Simulation summary

Rh3Sn in Pm-3m by DFT-PBEsol => elastic constant C44 125.2 GPa, Poisson's ratio (Hill average) 0.361, longitudinal speed of sound in a polycrystal 5.230 km/s, transverse speed of sound in a polycrystal 2.440 km/s, elastic Debye temperature 332.5 K
LiFeZrSnO6 in R3 by DFT-PBEsol (remark: not the ground state) => elastic constant C44 50.02 GPa, highest zone-centre vibration of the computed cell 634.2 cm⁻¹, largest spin moment on one atom 3.890 μB, energy of mixing from LiFeSn2O6 and LiFeZr2O6 in the R3 structure 23.07 meV/atom, Poisson's ratio (Hill average) 0.315, longitudinal speed of sound in a polycrystal 6.285 km/s
silver bifluoride in P6_3/mmc by SevenNet-0 (machine-learned potential) => elastic constant C44 3.33 GPa, Poisson's ratio (Hill average) 0.447, longitudinal speed of sound in a polycrystal 3.127 km/s, transverse speed of sound in a polycrystal 0.972 km/s, elastic Debye temperature 135.2 K
LiLaScCd in F-43m by DFT-PBEsol => elastic constant C44 28.66 GPa, Poisson's ratio (Hill average) 0.341, longitudinal speed of sound in a polycrystal 3.666 km/s, transverse speed of sound in a polycrystal 1.799 km/s, elastic Debye temperature 206.0 K
barium strontium telluride (Ba4SrTe5) in R-3m by PET-MAD-S 1.6 (machine-learned potential) => elastic constant C44 25.57 GPa, Poisson's ratio (Hill average) 0.250, longitudinal speed of sound in a polycrystal 3.352 km/s, transverse speed of sound in a polycrystal 1.935 km/s, elastic Debye temperature 183.5 K
InGa3Sb4 in R3m by PET-MAD-S 1.6 (machine-learned potential) => elastic constant C44 22.99 GPa, Poisson's ratio (Hill average) 0.262, Vickers hardness (empirical estimate) 3.888 GPa, longitudinal speed of sound in a polycrystal 3.801 km/s, transverse speed of sound in a polycrystal 2.157 km/s, elastic Debye temperature 228.8 K
Sc3HfCd4 in P4/mmm, on the lattice of Sc3HfZn4 by DFT-PBEsol => elastic constant C44 101.6 GPa, Poisson's ratio (Hill average) 0.371
Mg5IrPd4 intermetallic in P4/mmm by PET-OMAD-S (machine-learned potential) => elastic constant C44 67.56 GPa, Poisson's ratio (Hill average) 0.356
aluminum nitride by DFT-HSE06 => elastic constant C44 123.2 GPa, Poisson's ratio (Hill average) 0.244, Vickers hardness (empirical estimate) 19.95 GPa, longitudinal speed of sound in a polycrystal 10.90 km/s, transverse speed of sound in a polycrystal 6.344 km/s, elastic Debye temperature 961.0 K; vs experimental value: C44 125 GPa, Poisson's ratio 0.234 (polycrystal, ultrasonic), Vickers hardness 1225 kgf/mm² (hexagonal), longitudinal speed of sound 10.45 km/s (ceramic, sintered, 1-2% porosity, typical value), transverse speed of sound 6.4 km/s (from the single-crystal elastic constants), Debye temperature 950 K
Ge5S4Te in R-3m by PET-OMat-S (machine-learned potential) => elastic constant C44 49.88 GPa, Poisson's ratio (Hill average) 0.249, longitudinal speed of sound in a polycrystal 4.632 km/s, transverse speed of sound in a polycrystal 2.680 km/s, elastic Debye temperature 318.9 K
Ti4CoAg in P4/mmm by SevenNet-l3i5 (machine-learned potential) => elastic constant C44 48.80 GPa, Poisson's ratio (Hill average) 0.387, longitudinal speed of sound in a polycrystal 5.462 km/s, transverse speed of sound in a polycrystal 2.344 km/s, elastic Debye temperature 313.7 K
YZrZn6 intermetallic in P-6m2 by MACE-MPA-0 (machine-learned potential) => elastic constant C44 41.25 GPa, Poisson's ratio (Hill average) 0.320, longitudinal speed of sound in a polycrystal 4.138 km/s, transverse speed of sound in a polycrystal 2.128 km/s, elastic Debye temperature 273.0 K
Ti2Ag5 in I4/mmm by PET-OMat-S (machine-learned potential) => elastic constant C44 44.73 GPa, Poisson's ratio (Hill average) 0.364, longitudinal speed of sound in a polycrystal 3.862 km/s, transverse speed of sound in a polycrystal 1.784 km/s, elastic Debye temperature 229.9 K
Pb2TiNbO6 in P4/mmm by PET-OMat-S (machine-learned potential) => elastic constant C44 64.22 GPa, Poisson's ratio (Hill average) 0.311, longitudinal speed of sound in a polycrystal 5.783 km/s, transverse speed of sound in a polycrystal 3.031 km/s, elastic Debye temperature 426.3 K
Ti2Ru3Bi2 intermetallic in R3m by MACE-MPA-0 (machine-learned potential) => elastic constant C44 52.89 GPa, highest zone-centre vibration of the computed cell 217.3 cm⁻¹, Poisson's ratio (Hill average) 0.359, longitudinal speed of sound in a polycrystal 4.776 km/s, transverse speed of sound in a polycrystal 2.240 km/s, elastic Debye temperature 287.0 K
ScRuCuSn intermetallic in F-43m, on the lattice of ScCoCuSn by DFT-r2SCAN => elastic constant C44 87.05 GPa, Poisson's ratio (Hill average) 0.378, longitudinal speed of sound in a polycrystal 5.423 km/s, transverse speed of sound in a polycrystal 2.402 km/s, elastic Debye temperature 324.9 K
TaRh3 intermetallic in I4/mmm by MACE-MPA-0 (machine-learned potential) => elastic constant C44 159.5 GPa, Poisson's ratio (Hill average) 0.294, longitudinal speed of sound in a polycrystal 5.638 km/s, transverse speed of sound in a polycrystal 3.044 km/s, elastic Debye temperature 411.3 K
BaCdPCl in R3m, on the lattice of BaSrPCl by PET-MAD-S 1.6 (machine-learned potential) => elastic constant C44 1.34 GPa, Poisson's ratio (Hill average) 0.248
CuAuIn4 intermetallic in P4/mmm by PET-OMat-S (machine-learned potential) => elastic constant C44 23.66 GPa, Poisson's ratio (Hill average) 0.315, longitudinal speed of sound in a polycrystal 3.119 km/s, transverse speed of sound in a polycrystal 1.622 km/s, elastic Debye temperature 189.3 K
CoRhNi4Zn2C2 in I4/mmm by PET-OMat-S (machine-learned potential) => elastic constant C44 55.09 GPa, Poisson's ratio (Hill average) 0.338, longitudinal speed of sound in a polycrystal 6.005 km/s, transverse speed of sound in a polycrystal 2.971 km/s, elastic Debye temperature 445.9 K
TiCr2Ag9 intermetallic in P4/mmm by MACE-MPA-0 (machine-learned potential) => elastic constant C44 42.33 GPa, Poisson's ratio (Hill average) 0.363, longitudinal speed of sound in a polycrystal 3.748 km/s, transverse speed of sound in a polycrystal 1.737 km/s, elastic Debye temperature 222.8 K
Pd3AuZn4 intermetallic in P4/mmm by PET-OMat-S (machine-learned potential) => elastic constant C44 55.49 GPa, Poisson's ratio (Hill average) 0.374, longitudinal speed of sound in a polycrystal 4.032 km/s, transverse speed of sound in a polycrystal 1.809 km/s, elastic Debye temperature 246.7 K
Ba4HgPb2 intermetallic in R-3m, on the lattice of Sr4HgPb2 by DFT-PBEsol => elastic constant C44 11.62 GPa, Poisson's ratio (Hill average) 0.352, longitudinal speed of sound in a polycrystal 2.663 km/s, transverse speed of sound in a polycrystal 1.272 km/s, elastic Debye temperature 128.5 K
mercury zinc telluride (Hg3Zn4Te7) in R3m, R3m order with 43% unlike pairs by Stillinger-Weber (force field) => elastic constant C44 14.24 GPa, Poisson's ratio (Hill average) 0.339, longitudinal speed of sound in a polycrystal 3.248 km/s, transverse speed of sound in a polycrystal 1.604 km/s, elastic Debye temperature 171.6 K